Simulation summary

crystal  space group  system  lab value  functional  result
B2 PdCu  Pm3̄m, No. 221  +2.4% (001) biaxial strain  -  DFT-r2SCAN  average electron speed at the Fermi level 4.085 10⁵ m/s; orientationally averaged unscreened plasma frequency 5.809 eV; basal-plane Drude plasma energy ħω_p 5.672 eV; intraband plasma frequency ω_p (E ∥ c) 6.075 eV; ρ_0λ averaged over transport directions 10.51 10⁻¹⁶ Ω m²; ρ_0λ within the basal plane 10.84 10⁻¹⁶ Ω m²
AuAg₂Pd  P6̄m2, No. 187  -  -  DFT-PBEsol  ρ(300 K) 3 μΩ·cm
K₂Zn₂W₃O₁₂  P1, No. 1  -  -  DFT-r2SCAN  formation energy per atom -2.2 eV atom⁻¹
NbWSe4  Cm  sheet, 1 layer  -  PBE+D3(BJ)  cleavage energy 0.6 J m⁻²
rhombohedral Cr₂S₃  -  -  band gap = 0.98 eV (powder, UV-Vis absorption)  r2SCANh  r²SCANh bandgap E_g 1.35 eV; difference between the direct and fundamental band gaps (r2SCANh) 0.05 eV
BaMnO(PO₄)  C2/m, No. 12  -  -  r2SCAN+U  magnetic moment 0.0 μB per atom
CuSb₃  R3̄m, No. 166  -  -  isotropic Eliashberg theory in PBEsol  isotropic Migdal–Eliashberg critical temperature 3.8 K
LiIO3  P63  -  band gap = 4.0 eV (room-temperature experimental gap)  DFT-HSE06  theoretical band gap E_g 5.2 eV
wurtzite LiBr  -  -  LiBr (Fm-3m): volume = 20.81 Å³/atom (diffraction)  DFT-PBEsol  average volume per atom 25 A^3/atom
YCuSe₂  P3m1, No. 156  -  -  DD-r2SCANH with spin-orbit coupling  DD-r2SCANH minimum direct gap minus fundamental gap 0.51 eV
RbMg₄Sb₃  P4/mmm, No. 123  -  -  DFT-r2SCAN  crystal density 3.63 g/cm³; energy relative to competing phases -4 meV per atom; cohesive energy 2.53 eV atom⁻¹
V2MoS6  P42/mnm  at 10 GPa  -  r2SCAN+rVV10  density of states N(E) averaged over approximately E_F ± 0.4 eV 0.626 states/eV per atom
Bi₁₁Sb  P3m1, No. 156  -  -  r2SCAN+D4  crystal density 9.44 g/cm³; energy relative to competing phases 2 meV per atom; N(E_F) 0.09 per eV per atom
NiRu₂Ga₃  P3̄m1, No. 164  -  -  PET-OMAD-S (machine-learned potential)  transverse acoustic velocity v_T in polycrystalline form 2.866 km s⁻¹; Debye temperature Θ_D from the average sound velocity 407.7 K
GaBP₂  P3m1, No. 156  -1% (0001) biaxial strain  -  DFT-r2SCAN  theoretical lowest direct band-gap energy E_dir 1.403 eV
Sr₂NiSbO₆  I4/m, No. 87  double counting: following, kelvin: 600  -  PBEsol+DMFT at 600 K, paramagnetic  theoretical energy gap of the paramagnetic state from dynamical mean-field theory 0.0 eV; largest dynamically screened local magnetic moment along a single axis in the paramagnetic phase (DMFT) 1.0 μB; maximum DMFT instantaneous local moment √⟨m_z²⟩ 1.37 μB
CuI  P3m1  -  CuI (F-43m): volume = 29.08 Å³/atom (diffraction)  vdW-DF-cx  average volume per atom 26 A^3/atom
CrO  C2/m, No. 12  -  -  r2SCAN+U  magnetic moment 0.0 μB per atom
antifluorite Na₂Se  Fm3̄m, No. 225  +0.5% (111) biaxial strain  -  PET-OMAD-S (machine-learned potential)  energy difference ΔE with respect to the unstrained lattice 0.187 meV per atom; direction-averaged in-plane stress σ_ip (positive for tension) 0.227 GPa
Bi₂ThB₂O₈  R3̄m, No. 166  -  -  r2SCAN+rVV10  average volume per atom 11 A^3/atom
Ag₂InGaTe₄  I4̄, No. 82  -  -  DFT-PBEsol  average volume per atom 31 A^3/atom
Gd₄Pd₉Sn₃  Pm3̄m, No. 221  -  -  DFT-r2SCAN  formation energy per atom -0.8 eV atom⁻¹
TaMoS  P4/nmm, No. 129  -  -  DFT-r2SCAN  formation energy per atom -0.6 eV atom⁻¹
ZrNbB₄  P6/mmm, No. 191  -  -  DFT-r2SCAN  ρ(300 K) 7 μΩ·cm
KO₃Br  R3m, No. 160  +1.2% (0001) biaxial strain  -  DFT-r2SCAN  energy difference ΔE with respect to the unstrained lattice 0.631 meV per atom; direction-averaged in-plane stress σ_ip (positive for tension) 0.558 GPa
NbMoReS₆  Cm, No. 8  2D slab, thickness 1 layer  -  PBE+D3(BJ)  cleavage energy 0.5 J m⁻²
Sr₃Ti₂RuO₉  P3̄m1, No. 164  -  -  optB88-vdW  magnetic moment 0.1 μB per atom
rock-salt YS  Fm-3m  -  Poisson's ratio = 0.284 (NaCl type, polycrystal), longitudinal speed of sound = 5.794 km/s (single crystal, isotropic average of ultrasonic single-crystal elastic constants), transverse speed of sound = 3181 m/s, or 3.181 km/s (NaCl type, polycrystal), Debye temperature = 370 K (from elastic constants, calculated from measured sound velocities, sound velocity)  PET-OMAD-S (machine-learned potential)  Hill-averaged Poisson ratio 0.315; speed of sound (longitudinal, polycrystalline) 5.518 km s⁻¹; transverse acoustic velocity v_T in polycrystalline form 2.870 km s⁻¹; Debye temperature Θ_D from the average sound velocity 350.5 K
TaMo2B6  R-3m  -  -  DFT-PBEsol  transverse acoustic velocity v_T in polycrystalline form 4.423 km s⁻¹; Debye temperature Θ_D from the average sound velocity 709.3 K
chalcopyrite-type LiPN₂  -  under 20 GPa pressure  -  GW (G₀W₀@PBE)  theoretical lowest direct band-gap energy E_dir 5.867 eV
hcp Y  P6₃/mmc, No. 194  +1.5% (0001) biaxial strain  -  MEAM (force field)  lowest zone-center optical phonon frequency (negative if imaginary) 99.28 cm⁻¹
Cs2HfI6  Fm-3m  -  -  r2SCAN+rVV10  electron density-of-states effective mass 5.04 m0; smallest principal value of the conduction-band effective mass tensor 1.22 m0; effective electron mass m_n* in the direction of largest mass 1.22 m0; energy separation to the next conduction band at the CBM 0.63 eV; hole density-of-states effective mass 4.37 m0; m_h* along the lightest direction 1.11 m0